First-principles data

| crystal | symmetry | case | measured | method | remark | result |
|---|---|---|---|---|---|---|
| SrZnIn₃ | I4mm | - | - | anisotropic Eliashberg theory in r2SCAN | - | superconducting transition temperature from anisotropic Eliashberg theory with the r2SCAN functional 0.0 K |
| Ni4H5 | R-3m | - | - | r²SCAN | - | mean atomic volume 6 Å^3/atom |
| NiO | P63/mmc | double counting: following, kelvin: 600 | - | PBEsol+DMFT at 600 K | - | magnetic-ion share of the DMFT DOS at the gap edge where that share is smaller (0 if gapless or if a wide band sets the gap) 0.0 % |
| MgCdGeSe₄ | Pnma | - | - | r²SCAN | - | net spin moment 0.0 μB per atom |
| Al₂GeI₂ | - | isolated sheet, 2L, parallel orientation, I eclipsing I | - | LDA (VWN) | - | density of electronic states g(E) within roughly 0.2 eV on either side of the Fermi level 0.218 states/eV per atom |
| CsCr₅S₈ | C2/m | - | - | r²SCAN | - | mass per unit volume 3.99 g/cm^3; decomposition energy (negative if stable) -26 meV per atom; cohesive energy 4.14 eV atom⁻¹ |
| NaKNiF₄ | I4mm | under biaxial strain of +2.4% in the (001) plane, other dimensions fixed | - | LDA+U | - | largest local magnetic moment (spin contribution) 1.760 μ_B |
| PbF2 | Fm-3m | at 15 GPa | PbF2 (fluorite, Fm-3m) at ambient pressure: Poisson's ratio 0.334 (single crystal, 298 K, Hill average of single-crystal constants, resonance), longitudinal speed of sound 3.43 km/s (polycrystal), transverse speed of sound 1.7 km/s (single crystal, 298 K, Hill average of single-crystal constants, resonance); PbF2 (β, Fm-3m) at ambient pressure: Debye temperature 218 K | GGA-PBEsol | - | Poisson's ratio from the Hill-averaged bulk and shear moduli 0.433; polycrystalline longitudinal elastic wave velocity vl 4.301 km/s; vt (polycrystal) 1.474 km/s; θD from elastic constants 203.1 K |
| LaRuIn₅ | P4/mmm | - | - | r²SCAN | - | rigidity modulus 43.2 GPa; Young's modulus 108 GPa |
| In₂Ga₄SeS₅ | Cm | isolated sheet, 2 layers thick | - | PBE0@PBE | doubtful | conduction band minimum below the vacuum level 3.6 eV |
| fluorite-type PtAl2 | Fm-3m | - | - | GGA-PBEsol | - | electron mean free path at 300 K 13.45 nm |
| hexagonal bismuth(III) phosphate | P3₁21 | - | - | r²SCAN | - | max. k_t² 9.2 %; piezoelectric charge coefficient d33 along the direction of its maximum 20.5 pC/N; e33,max 1.45 C/m2; highest e31,f of a substrate-clamped film 1.93 C/m2; largest g33 over all crystal orientations 82.2 mV m/N; highest thin-film figure of merit for energy harvesting (e31,f²/ε) 17.8 GPa |
| LiCo3B2 | P6/mmm | - | - | GGA-PBE | - | enthalpy of formation -0.2 eV atom⁻¹ |
| Ga₃AlN₃P | P3m1 | (0001) biaxial strain, ε = -0.75% | - | GGA-PBE | - | cell length a 3.336 Å; c-axis lattice parameter 11.21 Å; mass per unit volume 4.751 g/cm^3; mean nearest-neighbour distance 1.993 Å; minimum distance from N to its nearest neighbors 1.894 Å; longest N bond length in the first coordination shell 2.026 Å |
| Ti₂PNCl₂ | P3̄m1 | - | - | optB86b-vdW | - | mean atomic volume 16 Å^3/atom |
| ThAlGeSi | Cmcm | - | - | r²SCAN | - | enthalpy of formation -0.4 eV atom⁻¹ |
| CuAu-ordered Ga₂PAs | - | - | - | GGA-PBE | - | mean atomic volume 22 Å^3/atom |
| Hf₂NbCN₂ | P3̄m1 | - | - | PET-OMat-S (machine-learned potential) | without LO-TO splitting | ω_max(Γ) 622 cm⁻¹ |
| Ag₂PdBr₆ | R3̄ | - | - | rev-vdW-DF2 | - | mean atomic volume 26 Å^3/atom |
| BaIrIn₄ | Pmma | - | - | r²SCAN | - | net spin moment 0.0 μB per atom |
| rock-salt sodium iodide | - | at a pressure of 1.5 GPa | NaI (Fm-3m) at ambient pressure: volume 33.90 Å³/atom (diffraction) | PET-OMAD-S (machine-learned potential) | - | mean atomic volume 30 Å^3/atom |
| SnGeSe4 | P2/m | +1.5% biaxial strain in the (100) plane | - | PBE+D3(BJ) | - | longest Ge bond length in the first coordination shell 2.625 Å; ε⊥ (normal to the (100) plane) -2.564 % |
| rock-salt RbF | Fm-3m | - | volume 22.43 Å³/atom (diffraction) | r2SCAN+D4 | - | mean atomic volume 22 Å^3/atom |
| TlSe-type thallium monosulfide | - | - | density 7.61 g/cm³ (tetragonal) | r2SCAN+rVV10 | - | mass per unit volume 7.61 g/cm^3; decomposition energy (negative if stable) -1 meV per atom; cohesive energy 3.04 eV atom⁻¹ |
| BaB₂O₃F₂ | P321 | - | - | HSE | - | enthalpy of formation -3.0 eV atom⁻¹ |
| InGaAl₂O₆ | Cm | - | - | GGA-PBEsol | - | calculated electronic band gap 2.6 eV |
| KBi | P212121 | - | - | r2SCAN+rVV10 | - | mass per unit volume 5.11 g/cm^3; decomposition energy (negative if stable) -22 meV per atom; cohesive energy 2.21 eV atom⁻¹ |
| B2AsSb | R3m | -3% uniaxial strain along [0001] | - | GGA-PBEsol | - | calculated direct band gap 1.276 eV |
| LiAu2CrF6 | Fm-3m | - | - | r2SCAN+U | the magnetic order is undecided | max. atomic moment 2.40 μ_B; saturation magnetic polarisation Js 0.00 T; energy of the lowest non-ferromagnetic order relative to the ferromagnetic state 0.0 meV per magnetic atom |
| Ba₂MnTaO₆ | I4/mmm | - | - | GGA-PBE | - | max. atomic moment 3.11 μ_B; saturation magnetic polarisation Js 0.00 T; energy of the lowest non-ferromagnetic order relative to the ferromagnetic state -21 meV per magnetic atom |
| Rb₃CuSnO₅ | P2₁/m | - | - | r2SCAN+rVV10 | - | calculated Eg (direct) 1.74 eV |
| BaThTe₄ | P2₁ | gap: G0W0, wavelength: 1064, thickness: 500 | - | r2SCAN+rVV10 with independent particles and G0W0's gap | - | ε∞ (IPA) 20.22 |